First-principles data

## YReSi (P-62m)
r²SCAN results
calculated density: 9.29 g/cm^3
atomization energy per atom: 5.85 eV atom⁻¹
DOS at the Fermi level: 0.89 per eV per atom

## AgBiO2 (P21/m)
HSE06 results
calculated band gap Eg: 2.52 eV

## ZrTi2S6 (P-31m)
optB86b-vdW results
magnetic moment: 0.00 μ_B/atom

## ThC (Fm-3m)
PET-OMat, quasi-harmonic to first order (on a structure that the potential relaxed and DFT didn't) results
average linear thermal expansion coefficient at 300 K (machine-learning potential): 9.8 ppm/°C
average linear CTE (300–1000 K, MLIP): 10.2 ppm/°C
average Grüneisen parameter at 300 K from a machine-learning potential: 1.94
axial thermal expansivity along a at T = 300 K using a machine-learned force field: 9.8 ppm/°C
αb (300 K, MLIP): 9.8 ppm/°C
MLIP-predicted c-axis CTE at 300 K: 9.8 ppm/°C
experiment: linear thermal expansion coefficient 6.48 10⁻⁶/K (rock salt)

## B3 BeSe
PBEsol results
conduction-band effective mass: 0.34 mₑ

## MgInAlO4 (R3m), V_O⁰ defect (next to 3 Al), calculated in a cell of 28 atoms
LDA results
calculated largest energy gap near the Fermi level: 1.079 eV
calculated highest occupied to lowest unoccupied eigenvalue gap: 0.942 eV

## Nb2Fe2SbAs (P-4m2)
LDA results
conduction-band effective mass: 0.28 mₑ

## ScAlB4 (P6/mmm)
r2SCAN, for the best-conducting or the mean polarisation results
lowest plasmon resonance energy (max-conductivity or avg. polarization): 2.07 eV

## TaPt3 (Pmmn)
PBE results
average volume per atom: 15.9 Å³ per atom
experiment: volume 15.39 Å³/atom (diffraction)

## SbBN2 (P-4m2), fixed AlBN2 cell
optB88-vdW results
density of states within about 0.2 eV of the Fermi energy: 0.385 states/eV per atom
average Fermi velocity: 3.802 10⁵ m/s

## LiNiCuSi (F-43m)
r²SCAN results
r2SCAN resistivity of a square wire of width 8 nm at 300 K: 15.2 μΩ·cm

## pyrite-type CdO2
r2SCAN+rVV10 results
formation energy per atom: -0.72 eV atom⁻¹

## Ba2GdUO6 (Fm-3m)
r2SCAN+U results
calculated density: 7.44 g/cm^3

## Nb5Si3 (P63/mcm)
r²SCAN results
calculated density: 7.02 g/cm^3
energy relative to competing phases: 107 meV per atom
atomization energy per atom: 6.40 eV atom⁻¹
DOS at the Fermi level: 0.51 per eV per atom
experiment: density 7.05 g/cm³ (hexagonal, stabilized by carbon, nitrogen and boron)

## Ba8Ti3SiS16 (Pm)
r²SCAN results
calculated density: 3.83 g/cm^3
energy relative to competing phases: 3 meV per atom
atomization energy per atom: 5.00 eV atom⁻¹

## MoTeS (Pmma)
r2SCAN+D4 results
average volume per atom: 22.2 Å³ per atom

## Al2SeS (R3m), sheet, 1 layer
PBEsol+D3 results
cleavage energy Ecl: 0.28 J m⁻²

## RbIF4 (I4/mcm)
r2SCAN+rVV10 results
magnetic moment: 0.00 μ_B/atom

## PtGeTe (Pca21)
r²SCAN results
calculated density: 10.48 g/cm^3
energy relative to competing phases: 14 meV per atom
atomization energy per atom: 4.43 eV atom⁻¹

## BiIn2 (Fm-3m), fixed AuIn2 cell
PBE results
average Fermi velocity: 7.608 10⁵ m/s

## fcc La (Fm-3m), -1% biaxial strain in the (001) plane
PBE results
density of states within about 0.2 eV of the Fermi energy: 1.927 states/eV per atom
average Fermi velocity: 4.120 10⁵ m/s
direction-averaged ωp: 5.405 eV
free-carrier plasma energy in the ab plane: 5.393 eV
c-axis Drude plasma frequency: 5.430 eV
(ρλ)_avg over directions: 7.723 10⁻¹⁶ Ω m²

## ScI3Cl2 (C2/m)
r2SCAN+rVV10 results
min. optical phonon freq.: 40 1/cm
wavenumber of the highest vibrational mode at the Brillouin zone center with TO–LO splitting: 309 1/cm

## NaAlTi2O6 (R-3)
r²SCAN results
Wulff-shape surface energy Σγ_hkl A_hkl/ΣA_hkl: 0.77 J m⁻²
relative area of the most exposed facet family in the Wulff construction: 42 %
degree of flatness of the equilibrium particle shape: 1.71
elongation of the equilibrium crystal shape: 1
degree of sphericity of the equilibrium crystal habit: 0.87
5 nm particle formation energy: -3.027 eV atom⁻¹

## MgSnP2 (P-4m2)
r²SCAN results
high-frequency relative permittivity: 8.43
lowest zone-centre optical mode frequency: 96 1/cm
wavenumber of the highest vibrational mode at the Brillouin zone center with TO–LO splitting: 395 1/cm

## TlMnF3 (Pm-3m)
r2SCAN+U results
largest site-resolved magnetic moment: 4.26 Bohr magnetons
volume magnetization μ0M: 0.00 T
lowest energy among non-FM spin configurations, referenced to FM: -26 meV per magnetic atom
experiment: ordered moment 4.9 μB (cubic perovskite, for Mn, 4.2 K, neutron diffraction)

## CaSiP2 (Fdd2)
r2SCAN+rVV10 results
average volume per atom: 21.6 Å³ per atom

## Y4ScGaGe2 (Cmcm)
r²SCAN results
current spin polarization (I_maj − I_min)/(I_maj + I_min): 0.0 %
minimum plasma frequency over all directions: 0.93 eV
maximum plasma frequency over all directions: 1.05 eV
resistivity scaling figure of merit ρ0 × λ: 78.4 10⁻¹⁶ Ω m²
ρ0λ along the optimal transport axis: 70.0 10⁻¹⁶ Ω m²
ρ × λ (worst-case axis): 91.9 10⁻¹⁶ Ω m²

## Pd2B (Pnnm)
r²SCAN results
calculated density: 9.76 g/cm^3
energy relative to competing phases: -32 meV per atom
atomization energy per atom: 5.07 eV atom⁻¹
DOS at the Fermi level: 0.26 per eV per atom
experiment: density 9.93 g/cm³ (orthorhombic, theoretical density)

## NaCaNiH6 (F-43m)
r²SCAN results
calculated density: 2.54 g/cm^3
atomization energy per atom: 2.80 eV atom⁻¹
DOS at the Fermi level: 0.16 per eV per atom

## InS (Fm-3m)
PBEsol results
calculated density: 5.60 g/cm^3
DOS at the Fermi level: 0.52 per eV per atom
experiment: InS (Pnnm): density 5.18 g/cm³

## ThOsSe (F-43m)
the learned potential PET-MAD, at its own relaxed structure and not DFT's results
MLIP-optimized volume: 23.55 Å³ per atom
MLIP formation energy of the MLIP-relaxed structure: -0.332 eV atom⁻¹
ML-predicted energy above hull at the ML-relaxed geometry: 938 meV per atom

## K2HgO2 (I4/mmm)
PBE results
calculated minimum vertical band gap: 2.304 eV